Simulation summary

Compound; Symmetry; System; Functional; Remark; Result; expt.
KNa2Nb3O9; P3c1, no. 158; -; r2SCAN+rVV10, an upper bound; -; "depth of the polar well 7.4 meV per atom; barrier to reversing the polarisation 7.4 meV per atom"; -
Cu(IO3)2; P21; -; r2SCAN+D4; the magnetic order is undecided; "largest atomic moment 0.70 μB; magnetisation 0.09 T; lead of parallel spins over the best other order 0.0 meV per magnetic atom"; -
Zn2P2Se6; P-31c, no. 163; -; DD-RSH-CAM with spin-orbit coupling; -; computed band gap 2.55 eV; -
antifluorite K2Te; -; -; PET-OMAD-S (machine-learned potential); -; volume 44.2 Å³ per atom; volume 46.50 Å³/atom (diffraction)
CdHg3S4; P-43m; -; DFT (PBEsol); -; "transverse speed of sound in a polycrystal 1.525 km/s; elastic Debye temperature 174.5 K"; -
paraguanajuatite (Bi2Se3); -; -; SevenNet-l3i5+D3(BJ) (machine-learned potential); -; volume 28.3 Å³ per atom; volume 28.38 Å³/atom (diffraction)
PbHfS3; R3c, no. 161; -; r2SCAN, of the electrons alone, at long wavelengths; -; "birefringence 0.191; refractive index 3.115"; -
V2CO2; -; sheet; DFT (PBEsol); -; "mean distance to the nearest neighbour 1.957 Å; height between the outermost atoms 4.382 Å; lattice constant a 2.864 Å; mean distance from the V site to its 6 nearest neighbours 1.985 Å"; -
WSiC2; P3m1, no. 156; -; MACE-MPA-0 (machine-learned potential); -; "shear modulus (Hill average) 84.12 GPa; Young's modulus (Hill average) 215.8 GPa; elastic constant C11 283.1 GPa; elastic constant C12 70.87 GPa; elastic constant C13 122.2 GPa; elastic constant C33 303.7 GPa"; -
CdZnS2; P-4m2; at 2 GPa; DFT (PBEsol); -; change in volume -2.666 %; -
LuZrSb; I4/mmm, no. 139; -; r2SCAN+rVV10; -; volume 24.1 Å³ per atom; -
W2CoB2; Immm, no. 71; -; DFT (PBE); -; density of states within about 0.2 eV of the Fermi level 0.473 states/eV per atom; -
Cr3Mn4C3; P6_3mc, no. 186; non-spin-polarized; DFT (PBE); -; energy of formation -0.07 eV per atom; -
Ba2BiCl; R-3m, no. 166; gap: own, wavelength: 2000, thickness: 500; r2SCAN+rVV10 with independent particles and r2SCAN+rVV10's gap, at long wavelengths; -; "long-wave refractive index by independent particles 2.78; long-wave birefringence by independent particles 0.030"; -
LiMgPdSn; F-43m, no. 216; -; DFT-LDA; -; energy of formation -0.64 eV per atom; -
GaAlP2; P-4m2, no. 115; -; DFT-LDA; doubtful; mean electron mass 0.40 electron masses; -
Zr3RhIr2Al3; P-62m, no. 189; -; DFT (r2SCAN); -; "density 9.00 g/cm³; cohesive energy 6.27 eV/atom; states at Fermi level 0.533 per eV per atom"; -
anorpiment (As2S3); -; -; hybrid DFT (HSE06); -; computed least direct gap 2.90 eV; As2S3 (phase not stated): smallest direct gap 2.8 eV (single crystal, absorption)
TmPd2Sn; Fm-3m, no. 225; -; DFT (PBE); -; bulk modulus 113 GPa; -
GeSb2Se2Te2; R3m, no. 160; sheet, 1L; rVV10; -; cleavage energy 0.57 J/m²; -
hexagonal close-packed Re; -; +1.5% equibiaxial strain in (10-10); DFT (r2SCAN); -; lowest optical phonon at the zone centre (negative if imaginary) -40.04 cm⁻¹; -
Fe3Co4Si; Im-3m, no. 229; -; DFT (PBE); -; energy of formation -0.19 eV per atom; -
Pd2Cu3; R-3m; -; DFT (PBE); -; "lattice constant a 2.699 Å; lattice constant c 31.98 Å; density 9.961 g/cm³; mean distance to the nearest neighbour 2.580 Å; shortest distance between two atoms 2.533 Å"; -
Li6FeCl8; Fm-3m, no. 225; -; r2SCAN+U; -; "density 2.35 g/cm³; energy above competing phases 2 meV/atom"; -